With DFT-r2SCAN, we obtain for orthorhombic Au₃InBi₂ [Cmcm] a volume of 25 Å³/atom. With DFT-HSE06, we obtain for rhombohedral In₃GaAlN₅ [R3m] a volume of 14 Å³/atom. Measurements on BP (F-43m) find a volume of 11.77 Å³/atom (diffraction). Calculations on cubic BP with WC yield a volume of 12 Å³/atom. With DFT-r2SCAN, we obtain for TaVP [Pnma] a volume of 14 Å³/atom. With r2SCAN+rVV10, we obtain for rhombohedral La₈IrAs₃Te₄ [R-3m] a volume of 31 Å³/atom. Calculations on monoclinic ScVCoB₆ [P2/m] with DFT-r2SCAN yield a volume of 8 Å³/atom. Calculations on monoclinic C₁₈H₁₄Cl₂CoN₂ [P2/c] with r2SCAN+rVV10 yield a volume of 10 Å³/atom. Calculations on Sc2ZrO5 [P63/mmc] with DFT-r2SCAN yield a volume of 11 Å³/atom.